First-principles data

With TPSS, we obtain for rhombohedral Pt<sub>4</sub>BiSb<sub>3</sub>As<sub>4</sub> (No. 146) (remark: doubtful: it includes the strain energy of another functional's geometry) an E<sub>form</sub> of -0.40 eV per atom.

With r2SCAN, we obtain for orthorhombic Y<sub>4</sub>Pd<sub>3</sub>Ga intermetallic (No. 25) an E<sub>form</sub> of -0.86 eV per atom.

Calculations on monoclinic strontium tantalum oxide Sr<sub>2</sub>Ta<sub>3</sub>O<sub>8</sub> (No. 12) with SCAN+rVV10 (remark: doubtful: it includes the strain energy of another functional's geometry) yield an E<sub>form</sub> of -2.97 eV per atom.

Calculations on monoclinic mercury zinc arsenide HgZnAs<sub>4</sub> (No. 7) with r2SCAN+rVV10 yield an E<sub>form</sub> of -0.06 eV per atom.

Calculations on cubic sodium lithium antimonide NaLi<sub>2</sub>Sb (No. 225) with r2SCAN yield an E<sub>form</sub> of -0.71 eV per atom.

Calculations on tetragonal LaCuSiTe<sub>4</sub> (No. 125) with r2SCAN+rVV10 yield an E<sub>form</sub> of -0.68 eV per atom.

Calculations on orthorhombic LaNi<sub>2</sub>Al<sub>3</sub> intermetallic (No. 63) with r2SCAN yield an E<sub>form</sub> of -0.66 eV per atom.

Calculations on triclinic Cu<sub>2</sub>FeTi<sub>3</sub>(PO<sub>4</sub>)<sub>6</sub> (No. 1) with r2SCAN+U yield an E<sub>form</sub> of -2.49 eV per atom.

With rev-vdW-DF2, we obtain for trigonal Y<sub>4</sub>C<sub>12</sub>P<sub>3</sub> (No. 164) an E<sub>form</sub> of -0.57 eV per atom.

With HSE06, we obtain for orthorhombic PtO<sub>2</sub>F (No. 20) (remark: doubtful: it relaxed to a cell whose proportions differ from the given one's by over 8%) an E<sub>form</sub> of -0.27 eV per atom.

With r2SCAN, we obtain for monoclinic radium uranium oxide Ra<sub>3</sub>UO<sub>6</sub> (No. 14) an E<sub>form</sub> of -3.17 eV per atom.

With r2SCAN, we obtain for orthorhombic thallium copper hafnium sulfide TlCuHfS<sub>3</sub> (No. 63) an E<sub>form</sub> of -1.17 eV per atom.

Calculations on ZrTaAlC (P63mc) with r2SCAN yield an E<sub>form</sub> of -0.68 eV per atom.

With r2SCAN, we obtain for monoclinic rubidium technetium nitride Rb<sub>3</sub>TcN<sub>3</sub> (No. 14) an E<sub>form</sub> of -0.34 eV per atom.

With HSE06, we obtain for hexagonal cobalt molybdenum nitride CoMoN<sub>2</sub> (No. 194) an E<sub>form</sub> of -0.40 eV per atom.

Calculations on triclinic CuS<sub>2</sub>O<sub>7</sub> (No. 2) with r2SCAN yield an E<sub>form</sub> of -1.21 eV per atom.

With r2SCAN, we obtain for Ir5Ge7 (I4mm) an E<sub>form</sub> of -0.27 eV per atom.

With B3LYP, we obtain for C15 GdFe<sub>2</sub> (No. 227) an E<sub>form</sub> of 0.04 eV per atom. As measured, it has a formation enthalpy of -35 kJ/mol, or -0.12 eV per atom (at 298 K, by solution calorimetry).

Calculations on triclinic KSeO<sub>4</sub> (No. 2) with MACE-MPA-0 (machine-learned potential) yield an E<sub>form</sub> of -1.12 eV per atom.

Calculations on triclinic thallium mercury indium bromide TlHg<sub>2</sub>InBr<sub>4</sub> (No. 1) with r2SCAN+rVV10 yield an E<sub>form</sub> of -0.65 eV per atom.

Calculations on rhombohedral NaRb<sub>2</sub>Ag<sub>3</sub>BiSb (No. 160) with WC (remark: doubtful: it includes the strain energy of another functional's geometry) yield an E<sub>form</sub> of -0.19 eV per atom.

Calculations on trigonal lead tin selenide PbSn<sub>2</sub>Se<sub>3</sub> (No. 164) with r2SCAN+rVV10 yield an E<sub>form</sub> of -0.51 eV per atom.

Calculations on orthorhombic TaVNi<sub>6</sub> intermetallic (No. 65) with LDA yield an E<sub>form</sub> of -0.33 eV per atom.

With HSE06, we obtain for tetragonal La<sub>2</sub>ScCu intermetallic (No. 99) an E<sub>form</sub> of -0.05 eV per atom.